| Crystal | Space group | Case | experiment | Method | Remark | Result |
|---|---|---|---|---|---|---|
| Sr2YFeO6 | Fm-3m, no. 225 | - | - | vdW-DF2 | not the ground state | largest spin moment on one atom 2.315 μB |
| K2VCl3F | Immm, no. 71 | ferromagnetic (110) planes stacked antiferromagnetically | - | HSE06 | - | largest spin moment on one atom 2.671 μB |
| BaSr2NiO4 | C2/c | at 2.5 GPa | - | PBEsol | - | largest spin moment on one atom 1.226 μB |
| NaLi2CrF6 | R-3, no. 148 | - | - | PBEsol+SOC | - | largest spin moment on one atom 2.798 μB; largest orbital moment on one atom, in size 0.035 μB |
| Pb2NiF6 | P-3m1, no. 164 | - | - | rMGGAC | - | largest spin moment on one atom 1.782 μB |
| HfZrVSe6 | R3 | - | - | HSE12s | - | largest spin moment on one atom 1.867 μB |
| MnHfF6 | Fm-3m, no. 225 | up-up-down-down antiferromagnetic order | - | HSE06 | - | largest spin moment on one atom 4.667 μB; energy relative to the parallel start -1.085 meV per Mn atom |
| ilmenite NiTiO3 | R-3 | - | ordered moment = 2.25 μB (powder, for Ni, neutron diffraction) | PBEsol+U | not the ground state | largest spin moment on one atom 1.747 μB |
| Rh5Co | P2/m, no. 10 | 120-degree spiral spin configuration | - | LDA | - | largest spin moment on one atom 1.540 μB; energy relative to the parallel start 6.296 meV per Co atom |
| Ag2CrGaO4 | C2/m | - | - | r2SCAN0 | - | largest spin moment on one atom 2.891 μB |
| Ba2UCuO6 | I4/mmm, no. 139 | - | - | PBEsol | - | largest spin moment on one atom 0.556 μB |
| Ga2MnWO8 (010) surface | Cmmm, no. 65 | 10.0 Å thick layer | - | r2SCAN | - | largest spin moment on one atom 2.651 μB |
| BaEuCu2Se2F2 | P4mm, no. 99 | (001) plane strained biaxially by +1% | - | r2SCAN | - | largest spin moment on one atom 6.567 μB |
| Na4NpO5 | I4/m, no. 87 | - | - | MVS | - | largest spin moment on one atom 1.336 μB |
| Ba2SrReO6 | R-3, no. 148 | - | - | r2SCAN+rVV10 | - | largest spin moment on one atom 0.525 μB |
| Fe3PdC | Pm-3m, no. 221 | - | - | HSE12 | - | largest spin moment on one atom 3.345 μB |
| wolframite-type NiMoO4 (001) surface | - | 9.7 Å thick layer | - | PBEsol | not the ground state | largest spin moment on one atom 1.475 μB |
| C4H16Cl4FeN2 | P21/c | - | - | r2SCAN+rVV10 | - | largest spin moment on one atom 3.482 μB |